Computed values

Hg2BeTe3 (space group #9), temperature: 300
functional: r²SCAN
r2SCAN-BTE phonon thermal conductivity at 300 K, maximised over all directions: 0.85 W m-1 K-1
isotopically pure average lattice thermal conductivity at 300 K (r2SCAN, BTE): 0.75 W m-1 K-1
four-phonon contribution to the total scattering rate of heat-carrying phonons at 300 K (BTE, r2SCAN): 30.9 %
mean free path above which phonons carry half of the heat at 300 K (Boltzmann transport, r²SCAN): 73.9 nm
lattice thermal conductivity κa at 300 K from r2SCAN BTE calculations: 0.72 W m-1 K-1
lattice contribution to the thermal conductivity along b at 300 K (Boltzmann transport, r2SCAN meta-GGA): 0.71 W m-1 K-1

Zn2SeS (space group R3m), temperature: 300
functional: r²SCAN+rVV10
r2SCAN-BTE phonon thermal conductivity at 300 K, maximised over all directions: 18.07 W m-1 K-1
isotopically pure average lattice thermal conductivity at 300 K (r2SCAN, BTE): 18.75 W m-1 K-1
four-phonon contribution to the total scattering rate of heat-carrying phonons at 300 K (BTE, r2SCAN): 14.6 %
mean free path above which phonons carry half of the heat at 300 K (Boltzmann transport, r²SCAN): 276.8 nm
lattice thermal conductivity κa at 300 K from r2SCAN BTE calculations: 18.07 W m-1 K-1
lattice contribution to the thermal conductivity along b at 300 K (Boltzmann transport, r2SCAN meta-GGA): 18.07 W m-1 K-1

tetragonal scheelite bismuth vanadate (space group #88), temperature: 300
functional: r²SCAN
r2SCAN-BTE phonon thermal conductivity at 300 K, maximised over all directions: 1.73 W m-1 K-1
isotopically pure average lattice thermal conductivity at 300 K (r2SCAN, BTE): 1.60 W m-1 K-1
four-phonon contribution to the total scattering rate of heat-carrying phonons at 300 K (BTE, r2SCAN): 20.7 %
mean free path above which phonons carry half of the heat at 300 K (Boltzmann transport, r²SCAN): 0.9 nm
lattice thermal conductivity κa at 300 K from r2SCAN BTE calculations: 1.73 W m-1 K-1
lattice contribution to the thermal conductivity along b at 300 K (Boltzmann transport, r2SCAN meta-GGA): 1.73 W m-1 K-1
experiment: BiVO4 (C2/c): thermal conductivity 1.74 W/(m K) (polycrystal, 96% dense, 295 K, laser flash diffusivity with DSC heat capacity)

ZnAl2SnAs4 (space group #82), temperature: 300
functional: r²SCAN+rVV10
r2SCAN-BTE phonon thermal conductivity at 300 K, maximised over all directions: 23.01 W m-1 K-1
isotopically pure average lattice thermal conductivity at 300 K (r2SCAN, BTE): 23.01 W m-1 K-1
four-phonon contribution to the total scattering rate of heat-carrying phonons at 300 K (BTE, r2SCAN): 10.5 %
mean free path above which phonons carry half of the heat at 300 K (Boltzmann transport, r²SCAN): 307.2 nm
lattice thermal conductivity κa at 300 K from r2SCAN BTE calculations: 23.01 W m-1 K-1
lattice contribution to the thermal conductivity along b at 300 K (Boltzmann transport, r2SCAN meta-GGA): 23.01 W m-1 K-1

RbMg4P3 (space group #123)
functional: r²SCAN+rVV10
r2SCAN-BTE phonon thermal conductivity at 300 K, maximised over all directions: 4.12 W m-1 K-1

Sc2SeS2 (space group #71)
functional: r²SCAN+rVV10
r2SCAN-BTE phonon thermal conductivity at 300 K, maximised over all directions: 13.30 W m-1 K-1

Bi4Ta2O11 (space group #2)
functional: r²SCAN
r2SCAN-BTE phonon thermal conductivity at 300 K, maximised over all directions: 1.91 W m-1 K-1

CaMg4SnBi2 (space group #166), temperature: 300
functional: r²SCAN
r2SCAN-BTE phonon thermal conductivity at 300 K, maximised over all directions: 4.87 W m-1 K-1
isotopically pure average lattice thermal conductivity at 300 K (r2SCAN, BTE): 4.65 W m-1 K-1
four-phonon contribution to the total scattering rate of heat-carrying phonons at 300 K (BTE, r2SCAN): 9.3 %
mean free path above which phonons carry half of the heat at 300 K (Boltzmann transport, r²SCAN): 49.4 nm
lattice thermal conductivity κa at 300 K from r2SCAN BTE calculations: 4.87 W m-1 K-1
lattice contribution to the thermal conductivity along b at 300 K (Boltzmann transport, r2SCAN meta-GGA): 4.87 W m-1 K-1

NaLuO2 (space group #166)
functional: r²SCAN
r2SCAN-BTE phonon thermal conductivity at 300 K, maximised over all directions: 13.82 W m-1 K-1

MgAl3SiN5 (space group #4), temperature: 300
functional: r²SCAN+rVV10
r2SCAN-BTE phonon thermal conductivity at 300 K, maximised over all directions: 118.10 W m-1 K-1
isotopically pure average lattice thermal conductivity at 300 K (r2SCAN, BTE): 111.19 W m-1 K-1
four-phonon contribution to the total scattering rate of heat-carrying phonons at 300 K (BTE, r2SCAN): 1.8 %
mean free path above which phonons carry half of the heat at 300 K (Boltzmann transport, r²SCAN): 354.8 nm
lattice thermal conductivity κa at 300 K from r2SCAN BTE calculations: 100.65 W m-1 K-1
lattice contribution to the thermal conductivity along b at 300 K (Boltzmann transport, r2SCAN meta-GGA): 118.10 W m-1 K-1

CsVN2 (space group #64)
functional: r²SCAN
r2SCAN-BTE phonon thermal conductivity at 300 K, maximised over all directions: 6.73 W m-1 K-1

Mg7SiN6 (space group #72)
functional: r²SCAN
r2SCAN-BTE phonon thermal conductivity at 300 K, maximised over all directions: 9.09 W m-1 K-1

LiZnGaGeP2S2 (space group #3)
functional: r²SCAN
r2SCAN-BTE phonon thermal conductivity at 300 K, maximised over all directions: 22.97 W m-1 K-1

Ag2ZnSiTe4 (space group I-42m), temperature: 300
functional: r²SCAN
r2SCAN-BTE phonon thermal conductivity at 300 K, maximised over all directions: 1.53 W m-1 K-1
isotopically pure average lattice thermal conductivity at 300 K (r2SCAN, BTE): 1.40 W m-1 K-1
four-phonon contribution to the total scattering rate of heat-carrying phonons at 300 K (BTE, r2SCAN): 21.1 %
mean free path above which phonons carry half of the heat at 300 K (Boltzmann transport, r²SCAN): 30.4 nm
lattice thermal conductivity κa at 300 K from r2SCAN BTE calculations: 1.53 W m-1 K-1
lattice contribution to the thermal conductivity along b at 300 K (Boltzmann transport, r2SCAN meta-GGA): 1.53 W m-1 K-1